| Formula | Space group | System | Method | Result | experiment |
|---|---|---|---|---|---|
| Ru2ZrHfSb2 | P-4m2, tetragonal | - | DFT (PBEsol) | single-crystal elastic constant C33 231.9 GPa; single-crystal elastic constant C44 44.23 GPa; VRH Poisson's ratio 0.354; polycrystalline longitudinal sound velocity 4.758 km s⁻¹; shear sound speed (polycrystalline) 2.264 km s⁻¹; Debye temperature from elastic constants 277.4 K | - |
| rock-salt calcium telluride | Fm-3m, cubic | - | revPBE | single-crystal elastic constant C33 74.1 GPa; single-crystal elastic constant C44 18.1 GPa; single-crystal elastic constant C66 18.1 GPa | - |
| NiFe2Hf3 | P4/mmm, tetragonal | - | DFT (PBEsol) | single-crystal elastic constant C33 260.2 GPa; single-crystal elastic constant C44 60.46 GPa; VRH Poisson's ratio 0.338; polycrystalline longitudinal sound velocity 4.528 km s⁻¹; shear sound speed (polycrystalline) 2.242 km s⁻¹; Debye temperature from elastic constants 303.2 K | - |
| Ca3Fe2Si3O12 | Ia-3d | - | B3LYP | single-crystal elastic constant C33 268 GPa; single-crystal elastic constant C44 80.1 GPa; single-crystal elastic constant C66 80.1 GPa | C44 85 GPa (andradite, garnet, single crystal, 298 K, 96 mol% andradite) |
| Zn2Au2LaBa | P-3m1, trigonal | - | HSE06 hybrid DFT | single-crystal elastic constant C33 60.05 GPa; single-crystal elastic constant C44 10.69 GPa; VRH Poisson's ratio 0.377; polycrystalline longitudinal sound velocity 2.837 km s⁻¹; shear sound speed (polycrystalline) 1.259 km s⁻¹; Debye temperature from elastic constants 142.4 K | - |
| In2CN2O2 | P63/mmc, hexagonal | - | DFT (PBEsol) | single-crystal elastic constant C33 223.3 GPa; single-crystal elastic constant C44 12.81 GPa; VRH Poisson's ratio 0.434; polycrystalline longitudinal sound velocity 5.391 km s⁻¹; shear sound speed (polycrystalline) 1.838 km s⁻¹; Debye temperature from elastic constants 268.5 K | - |
| BiCuOSe | P4/nmm | - | r²SCAN+rVV10 | single-crystal elastic constant C33 110 GPa; single-crystal elastic constant C44 31.8 GPa; single-crystal elastic constant C66 47.0 GPa | - |
| Ti6C | P-31m, trigonal | - | r2SCAN meta-GGA | single-crystal elastic constant C33 249.7 GPa; single-crystal elastic constant C44 71.65 GPa; VRH Poisson's ratio 0.256; polycrystalline longitudinal sound velocity 7.214 km s⁻¹; shear sound speed (polycrystalline) 4.130 km s⁻¹; Debye temperature from elastic constants 544.3 K | - |
| cubic cesium silver bismuth bromide | - | - | PBE0 | single-crystal elastic constant C33 33.9 GPa; single-crystal elastic constant C44 6.9 GPa; single-crystal elastic constant C66 6.9 GPa | C44 8.56 GPa (single crystal, inelastic X-ray scattering) |
| Tl3AsSe3 | R3m | - | DFT (PBEsol) | single-crystal elastic constant C33 28.4 GPa; single-crystal elastic constant C44 7.4 GPa; single-crystal elastic constant C66 3.2 GPa | C33 37.2 GPa (acoustic velocity), C44 8.15 GPa (acoustic velocity) |
| Y4NiCu3 | P4/mmm | - | DFT (PBEsol) | single-crystal elastic constant C33 134.3 GPa; single-crystal elastic constant C44 37.37 GPa; VRH Poisson's ratio 0.296; polycrystalline longitudinal sound velocity 4.579 km s⁻¹; shear sound speed (polycrystalline) 2.465 km s⁻¹; Debye temperature from elastic constants 303.5 K | - |
| Zn2Hg2CdS5 | R3m, rhombohedral | - | DFT (PBEsol) | single-crystal elastic constant C33 122.1 GPa; single-crystal elastic constant C44 18.07 GPa; VRH Poisson's ratio 0.356; polycrystalline longitudinal sound velocity 3.966 km s⁻¹; shear sound speed (polycrystalline) 1.876 km s⁻¹; Debye temperature from elastic constants 222.1 K | - |
| Bi2NiRuTi2 | I-42d, tetragonal | on the lattice of Zr2RuNiBi2 | HSE06 hybrid DFT | single-crystal elastic constant C33 153.4 GPa; single-crystal elastic constant C44 37.55 GPa; VRH Poisson's ratio 0.299; polycrystalline longitudinal sound velocity 3.961 km s⁻¹; shear sound speed (polycrystalline) 2.122 km s⁻¹; Debye temperature from elastic constants 256.6 K | - |
| spinel-type potassium tetracyanomercurate | - | - | r2SCAN meta-GGA | single-crystal elastic constant C33 22.3 GPa; single-crystal elastic constant C44 2.1 GPa; single-crystal elastic constant C66 2.1 GPa | - |
| Ga5IrZr3 | P-62m, hexagonal | - | DFT (PBEsol) | single-crystal elastic constant C33 228.6 GPa; single-crystal elastic constant C44 108.2 GPa; VRH Poisson's ratio 0.271; polycrystalline longitudinal sound velocity 5.228 km s⁻¹; shear sound speed (polycrystalline) 2.929 km s⁻¹; Debye temperature from elastic constants 377.6 K | - |
| Al2Co2Si | P-3m1, trigonal | - | HISS | single-crystal elastic constant C33 334.8 GPa; single-crystal elastic constant C44 126.9 GPa; VRH Poisson's ratio 0.255; polycrystalline longitudinal sound velocity 7.944 km s⁻¹; shear sound speed (polycrystalline) 4.556 km s⁻¹; Debye temperature from elastic constants 653.3 K | - |
| YCoAl5 | P4/mmm | - | DFT (PBEsol) | single-crystal elastic constant C33 213.1 GPa; single-crystal elastic constant C44 70.23 GPa; VRH Poisson's ratio 0.198; polycrystalline longitudinal sound velocity 7.085 km s⁻¹; shear sound speed (polycrystalline) 4.347 km s⁻¹; Debye temperature from elastic constants 557.1 K | - |
| Cu5ZnPt2 | I4/mmm, tetragonal | - | DFT (PBEsol) | single-crystal elastic constant C33 255.7 GPa; single-crystal elastic constant C44 105.5 GPa; VRH Poisson's ratio 0.327; polycrystalline longitudinal sound velocity 4.790 km s⁻¹; shear sound speed (polycrystalline) 2.426 km s⁻¹; Debye temperature from elastic constants 348.8 K | - |
| V3WTi2C6 | P-3m1 | - | DFT (PBEsol) | single-crystal elastic constant C33 551.6 GPa; single-crystal elastic constant C44 237.2 GPa; VRH Poisson's ratio 0.225; polycrystalline longitudinal sound velocity 8.951 km s⁻¹; shear sound speed (polycrystalline) 5.331 km s⁻¹; Debye temperature from elastic constants 833.7 K | - |
| AlB2-type magnesium diboride | P6/mmm, hexagonal | - | BLYP | single-crystal elastic constant C33 264 GPa; single-crystal elastic constant C44 57.4 GPa; single-crystal elastic constant C66 178 GPa | - |
| RbCaF3 (rubidium calcium fluoride) | P4/mbm, tetragonal | - | DFT-LDA | single-crystal elastic constant C33 149.7 GPa; single-crystal elastic constant C44 23.50 GPa; VRH Poisson's ratio 0.295; polycrystalline longitudinal sound velocity 5.284 km s⁻¹; shear sound speed (polycrystalline) 2.851 km s⁻¹; Debye temperature from elastic constants 374.0 K | RbCaF3 (cubic perovskite, Pm-3m): longitudinal speed of sound 5.028 km/s (298 K, isotropic Hill average of measured single-crystal elastic constants, ultrasonic pulse), transverse speed of sound 2.821 km/s (298 K, isotropic Hill average of measured single-crystal elastic constants, ultrasonic pulse); RbCaF3 (perovskite, Pm-3m): Poisson's ratio 0.27 (298 K, Hill average of measured single-crystal constants, ultrasonic pulse), Debye temperature 358.7 K (298 K, from elastic constants, Hill average of measured single-crystal constants, ultrasonic pulse) |
| CsSCN (cesium thiocyanate) | Pnma, orthorhombic | - | r²SCAN+D3 | single-crystal elastic constant C33 30.9 GPa; single-crystal elastic constant C44 2.9 GPa; single-crystal elastic constant C66 3.7 GPa | - |
| Ga2Mo3HfC2 | P3m1, trigonal | - | DFT (PBEsol) | single-crystal elastic constant C33 293.0 GPa; single-crystal elastic constant C44 142.3 GPa; VRH Poisson's ratio 0.262; polycrystalline longitudinal sound velocity 5.981 km s⁻¹; shear sound speed (polycrystalline) 3.395 km s⁻¹; Debye temperature from elastic constants 470.4 K | - |
| Sn4Rh6La | P-6m2, hexagonal | - | DFT (PBEsol) | single-crystal elastic constant C33 218.7 GPa; single-crystal elastic constant C44 67.57 GPa; VRH Poisson's ratio 0.353 | - |
| Al3PtTa2 | R-3m, rhombohedral | - | DFT (PBEsol) | single-crystal elastic constant C33 399.0 GPa; single-crystal elastic constant C44 123.7 GPa; VRH Poisson's ratio 0.237; polycrystalline longitudinal sound velocity 5.547 km s⁻¹; shear sound speed (polycrystalline) 3.258 km s⁻¹; Debye temperature from elastic constants 433.1 K | - |